Mo2K3RbO8 (P-3m1) by r2SCAN meta-GGA -> formation energy from the elements -2.23 eV/atom
t-NbLaO4 by DFT-LDA (remark: doubtful: it includes the strain energy of another functional's geometry) -> formation energy from the elements -3.51 eV/atom
TiHf3C3N (Amm2) by DFT (PBEsol) -> formation energy from the elements -1.25 eV/atom
GdFeCl (P-3m1) by r2SCAN+rVV10 -> formation energy from the elements -1.16 eV/atom
Tl2PdBr6 (Fm-3m) by DFT-LDA (remark: doubtful: it includes the strain energy of another functional's geometry) -> formation energy from the elements -0.77 eV/atom
FeNiAg2F7 (Imma) by r2SCAN+U -> formation energy from the elements -2.02 eV/atom
Rh2PtSn4 (C2/m) by r2SCAN meta-GGA -> formation energy from the elements -0.45 eV/atom
TlNi5 (Cmmm) by HSE06 hybrid DFT (remark: doubtful: the cell isn't fully relaxed) -> formation energy from the elements 0.07 eV/atom
TiCdO3 (Cmc21) by vdW-DF2 -> formation energy from the elements -2.50 eV/atom [experiment: TiCdO3 (R-3): formation enthalpy = -1231 kJ/mol (298 K, Barin's thermochemical tables)]
PdMo (Pmma) by r2SCAN meta-GGA -> formation energy from the elements 0.01 eV/atom
In2Rh6C (Fm-3m) by r2SCAN meta-GGA -> formation energy from the elements -0.26 eV/atom
FeTaAs2 (Pnma) by r2SCAN+rVV10 -> formation energy from the elements -0.14 eV/atom
PtSnTaS6 (P3m1) by rev-vdW-DF2 -> formation energy from the elements -0.69 eV/atom
PrRhNiGeSb (P4/nmm) by PET-OMat-S (machine-learned potential) -> formation energy from the elements -0.78 eV/atom
Y7AsP5 (Cmcm) by r2SCAN meta-GGA -> formation energy from the elements -1.72 eV/atom
CuMn2InS4 (I-42m) by HSE06 hybrid DFT -> formation energy from the elements -0.92 eV/atom
AlAgClBr3 (P1) by r2SCAN meta-GGA -> formation energy from the elements -1.22 eV/atom
Cd3MgSe2Te2 (Cmm2) by r2SCAN meta-GGA -> formation energy from the elements -0.80 eV/atom
AlInYLa (P4mm) by r2SCAN meta-GGA -> formation energy from the elements -0.52 eV/atom
Hg3Mg3Se5Te (P3m1) by DFT (PBEsol) -> formation energy from the elements -0.68 eV/atom
CdCuAgGeSeS3 (P1) by PET-OMAD-S+D3(BJ) (machine-learned potential) -> formation energy from the elements -0.38 eV/atom
CaSr3Br8 (R-3m) by r2SCAN+rVV10 -> formation energy from the elements -2.35 eV/atom
GeTe (R-3m) by r2SCANh -> formation energy from the elements -0.06 eV/atom [experiment: GeTe (R3m): formation enthalpy = -0.169 eV/atom (298 K)]
Fe2LaBaO6 (P4/mmm) by r2SCAN+U -> formation energy from the elements -2.52 eV/atom
α-Sr2V2O7 (P-1) by r2SCAN meta-GGA -> formation energy from the elements -3.03 eV/atom
Pd7Zr4Ge6 (Im-3m) by DFT (PBEsol) -> formation energy from the elements -0.75 eV/atom
Zn3HgSe2Te2 (R3m) by DFT-LDA (remark: doubtful: it includes the strain energy of another functional's geometry) -> formation energy from the elements -0.37 eV/atom
Cu5Pt (P-62m) by DFT (PBEsol) -> formation energy from the elements -0.07 eV/atom
NbTe4 (P4/mcc) by r2SCAN+rVV10 -> formation energy from the elements -0.37 eV/atom
Ba2Sb (Fm-3m) by HSE06 hybrid DFT -> formation energy from the elements -1.01 eV/atom
IrCo2MgC (P4/mmm) by r2SCAN meta-GGA -> formation energy from the elements -0.05 eV/atom
Hf2Y2N3 (R-3m) by r2SCAN meta-GGA -> formation energy from the elements -1.59 eV/atom